Within r²SCAN+rVV10, defect chalcopyrite HgAl2Se4 is found to have a mean longitudinal optical phonon energy ħω_LO of 22 meV and a zero-frequency permittivity ε(0) used in polaron modelling of 10.7. Within hybrid DFT (HSE06), half-Heusler TiCoSb is found to have a calculated E_g of 1.42 eV. Er1 Pt2 Sn1 in P63/mmc, #194 was studied in DFT (r2SCAN), where its density equals 14.18 g cm⁻³, its energy relative to the most stable decomposition products equals -25 meV atom⁻¹ and its DOS(E_F) equals 0.42 per eV per atom. I2 N1 P1 Zr2 in P21/m, #11 was studied in r²SCAN+D4, where its density equals 4.75 g cm⁻³ and its energy relative to the most stable decomposition products equals 100 meV atom⁻¹. cubic perovskite CaFeO3 in Pm-3m (transition: Curie) was studied in PBE force theorem, mean field, where its MFA Curie temperature from force-theorem J_ij equals 1150 K. rock-salt NaBr in Fm-3m (+2% uniaxial strain along [001], other dimensions held) was studied in r²SCAN+D3(BJ), where its E_strain equals 1.539 meV atom⁻¹ and its uniaxial stress (+ tensile, − compressive) equals 0.964 GPa. Within r²SCAN+rVV10, As1 Au1 Na1 Tl1 in Ama2, #40 (without spin polarization) is found to have a bulk modulus K of 30 GPa. Within DFT (r2SCAN), TiCuH in P4/mmm is found to have a magnetization M of 0.00 Bohr magnetons per atom. Within HSE06@PBE, 6H-CdI2 in P-3m1, #164 ((0001) in-plane biaxial strain of -3%) is found to have a calculated E_g of 2.78 eV. Experimentally, unstrained CdI2 (phase not stated) has a band gap of 3.1 eV (bulk). Within DFT (r2SCAN), Ba1 Cd1 Mg4 P4 in P-3m1, #164 is found to have a magnetization M of 0.00 Bohr magnetons per atom. I4 Li3 Na1 in Pm-3m, #221 was studied in DFT-PBEsol, where its direction-averaged optical dielectric constant equals 4.052, its n_avg (long-wavelength limit, mean over directions) equals 2.013 and its birefringence Δn (n_e − n_o) equals 0.000. Cu1 F6 Pd2 in P42/mnm, #136 was studied in DFT (r2SCAN), where its density equals 5.45 g cm⁻³, its energy relative to the most stable decomposition products equals 39 meV atom⁻¹ and its cohesive energy (E_coh) equals 3.44 eV atom⁻¹. Within hybrid DFT (HSE06), PbLuCuS3 in Cmcm is found to have a formation energy from the elements of -1.22 eV atom⁻¹. MoP2O7 in C2 was studied in DFT (r2SCAN), where its cell volume per atom equals 12.0 Å³ per atom. When MoP2O7 (Pa-3) is measured, the volume is 12.53 Å³/atom (diffraction). NaI in Fm-3m was studied in DFT-PBEsol, where its calculated E_g equals 3.58 eV. As measured, NaI (Fm-3m) has a band gap of 5.9 eV (rock salt, mostly low-temperature values). Be2 N2 Sr1 in I4/mcm, #140 was studied in r²SCAN+rVV10, where its density equals 3.78 g cm⁻³, its energy relative to the most stable decomposition products equals -121 meV atom⁻¹ and its cohesive energy (E_coh) equals 5.13 eV atom⁻¹. Within DFT-PBEsol, Hf2 N4 Ti1 Zr1 in I4/mmm, #139 is found to have a ρ(300 K) of 17.8 μΩ·cm. the Ca impurity in a 10 nm Al3Ga25In8N36 layer was studied in VASP (PBE+U), where its trap level above the valence band edge equals 0.5477 eV, its log₁₀ τ_SRH equals -3.81 s and its log₁₀ η_int at 10 A/cm² equals 1.93 %. Within DFT (r2SCAN), Li2 Pt1 Sb1 in P4/nmm, #129 is found to have a magnetization M of 0.00 Bohr magnetons per atom. RaHgPo2 in I4/mcm was studied in r²SCAN+rVV10, where its bulk modulus K equals 32 GPa. rock-salt SrSe was studied in DFT (r2SCAN), where its density equals 4.48 g cm⁻³ and its cohesive energy (E_coh) equals 4.54 eV atom⁻¹. As measured, it has a density of 4.53 g/cm³ (rock-salt, calculated density) and a cohesive energy of 191 kcal/mol, or 4.14 eV per atom (298 K). As1 Li3 O4 in I-42m, #121 was studied in hybrid DFT (HSE06), where its calculated E_g equals 6.49 eV. WC-type MoP (uniaxial strain ∥ [1-100]: -0.75%) was studied in DFT-PBEsol, where its mean ε_trans equals 0.187 %. Within DFT (LDA), Al1 O6 Sc1 Te1 in P312, #149 is found to have a calculated E_g of 3.13 eV. Within DFT (LDA), double perovskite K2LiScF6 is found to have a reflectivity at 58.4 nm (TDDFT) of 3.9 %, a reflectivity at 30.4 nm (TDDFT) of 2.29 %, a TDDFT absorption depth at 58.4 nm of 12.1 nm and a TDDFT absorption depth at 30.4 nm of 9.6 nm. Within r²SCAN+rVV10, O4 Rb3 Ta1 in P-1, #2 (remark: without LO-TO splitting) is found to have a top zone-centre optical mode of 851 cm-1. Within r²SCAN+U, NaCoF3 in P21/m is found to have a density of 4.06 g cm⁻³. K2 Mo1 O6 Tc1 in Fm-3m, #225 was studied in r²SCAN+U, where its density equals 5.11 g cm⁻³, its energy relative to the most stable decomposition products equals 45 meV atom⁻¹ and its DOS(E_F) equals 0.10 per eV per atom. SnS2 in C2/m was studied in HSE06+D3, where its cell volume per atom equals 23.3 Å³ per atom. An ultrathin sheet of Cu1 O2 Pb1 in P4mm, #99 (number of layers: 2) was studied in rev-vdW-DF2, where its energy of cleavage equals 0.62 J m⁻². Within an independent-particle absorption spectrum (r²SCAN, shifted to HSE06's gap), Cl2 Mg1 in P-31m, #162 (gap: HSE06, wavelength: 589, thickness: 500) is found to have an Abbe no. of 49.7. Within r²SCAN+rVV10, I2 P1 Sb1 Zn4 in I-4, #82 is found to have a density of 4.99 g cm⁻³, an energy relative to the most stable decomposition products of 29 meV atom⁻¹ and a cohesive energy (E_coh) of 2.32 eV atom⁻¹.